Computed values

formula, symmetry, case, method, remark, calculated VBM–CBM gap [eV], measured
ordered Cs₀.₂₅K₀.₇₅I, P2/c, -, r²SCAN+rVV10, -, 4.5, -
PuAmO3, Pnma, -, HSE06, "HSE06 closes the semilocal gap, though in our runs on magnetic salts it nearly always widened so narrow a gap, so its electrons may have settled in another state", 0.0, -
ordered GeSe₀.₅S₀.₅, P2₁/m, -, HSE06, -, 1.4, "GeSe0.5S0.5 (alloy, Pnma): band gap 1.38 eV (polarised absorption and photoreflectance)"
Nb₆O₁₁V₃, C2/m, -, r²SCAN+U, -, 0.4, -
niahite (NH₄MnPO₄·H₂O), -, -, HSE06, -, 4.9, -
La₃Mg₂Sn, Cmmm, +1.2% uniaxial deformation along [010], HSE06, -, 0.0, -
ordered NaMg₀.₅Zn₀.₅F₃, P2₁/c, -, r²SCAN, -, 6.2, -
magnetite (Fe₃O₄), -, -, vdW-DF-cx, -, 0.0, -
ZnPd(NH₃)₄(C₂O₄)₂·4H₂O, I222, -, r²SCAN+rVV10, -, 3.6, -
CrLuO₂, P2/c, -, HSE06, -, 0.4, -
BiCuNiS₃, P2₁2₁2₁, -, HSE06, -, 1.4, -
Sr3Zn2O4Cl2, I4/mmm, -, HSE06, -, 1.9, -
YBiO4, P21/c, -, HSE06, -, 2.3, -
BaCu₂EuF₂Se₂, P4mm, -, HSE06, -, 2.2, -
Ag₂In₅, I4/mmm, -, r²SCAN, -, 0.0, -
NiFeN, P4/mmm, -, HSE06, -, 0.0, -